Task: estimate the LAK result for InB2N2P in P3m1 (remark: doubtful: it includes the strain energy of another functional's geometry).
Answer: ΔH_f 0.0 eV atom⁻¹

Task: estimate the r2SCAN result for NiCoHfMg in F4̄3m.
Answer: ΔH_f -0.3 eV atom⁻¹

Q: What does MACE-MPA-0 (machine-learned potential) give for FeSi2 in Fm-3m?
A: The ΔH_f is -0.3 eV atom⁻¹.
Experiment gives FeSi2 (β-lebeauite, Cmce) a formation enthalpy of -19.4 kcal/mol (298 K).

Task: estimate the r2SCAN result for Zr4Ni2N in Fd-3m.
Answer: ΔH_f -0.8 eV atom⁻¹

Q: What does r2SCAN give for ScHf4S8 in R-3m?
A: The ΔH_f is -1.9 eV atom⁻¹.

Q: What does PBEsol give for Zn2CuAl3 in P-3m1?
A: The ΔH_f is 0.1 eV atom⁻¹.

Q: What does vdW-DF3-opt2 give for PtPbSe in Pca2₁?
A: The ΔH_f is -0.3 eV atom⁻¹.

Q: What does revTPSS give for D022 Al₃Ti?
A: The ΔH_f is -0.4 eV atom⁻¹.
Experimentally, it has a formation enthalpy of -146.44 kJ/mol (298 K).

Q: What does r2SCAN+rVV10 give for C2S7Cl6 in P-1?
A: The ΔH_f is -0.1 eV atom⁻¹.

Q: What does r2SCAN give for Zr₃NpN₆ in R3̄?
A: The ΔH_f is -1.7 eV atom⁻¹.

Task: estimate the PBEsol result for MgHN in Ama2.
Answer: ΔH_f -0.7 eV atom⁻¹

Task: estimate the r2SCAN result for K2PdZn2Cl8 in C2/m (remark: doubtful: it relaxed to a cell whose proportions differ from the given one's by over 8%).
Answer: ΔH_f -1.5 eV atom⁻¹

Q: What does r2SCAN+U+rVV10 give for ScSiF₇ in Imma?
A: The ΔH_f is -3.7 eV atom⁻¹.

Task: estimate the r2SCAN result for Ga₂In₂Pd₃ in Immm.
Answer: ΔH_f -0.5 eV atom⁻¹

Q: What does MACE-MPA-0 (machine-learned potential) give for Ti₂Ge in I4/mcm?
A: The ΔH_f is -0.6 eV atom⁻¹.

Q: What does r2SCAN+rVV10 give for AuYSrTe₃ in Cmcm?
A: The ΔH_f is -1.4 eV atom⁻¹.

Task: estimate the r2SCAN result for Ga₅Pt₄La₂ in Fmmm.
Answer: ΔH_f -0.9 eV atom⁻¹

Task: estimate the r2SCAN result for Mn₁₆GeC₄ in C2/m.
Answer: ΔH_f 0.0 eV atom⁻¹

Q: What does r2SCAN+rVV10 give for Sn₂Ba₃P₄ in C2/c?
A: The ΔH_f is -0.9 eV atom⁻¹.

Q: What does optB88-vdW give for Os₃As₂ in P3̄m1?
A: The ΔH_f is 0.7 eV atom⁻¹.

Q: What does r2SCAN give for skutterudite IrSb₃?
A: The ΔH_f is -0.4 eV atom⁻¹.
In the lab, it shows a formation enthalpy of -182 kJ/mol (powder, high-temperature direct synthesis calorimetry).

Q: What does r2SCAN give for Ag5Zn3Al3 in P3m1?
A: The ΔH_f is 0.0 eV atom⁻¹.

Q: What does HSE06, corrected for spin-orbit coupling give for AlAgTe₂ in I4̄2d?
A: The ΔH_f is -0.5 eV atom⁻¹.

Task: estimate the r2SCAN result for Ir₇Ru₃ in C2/m.
Answer: ΔH_f 0.0 eV atom⁻¹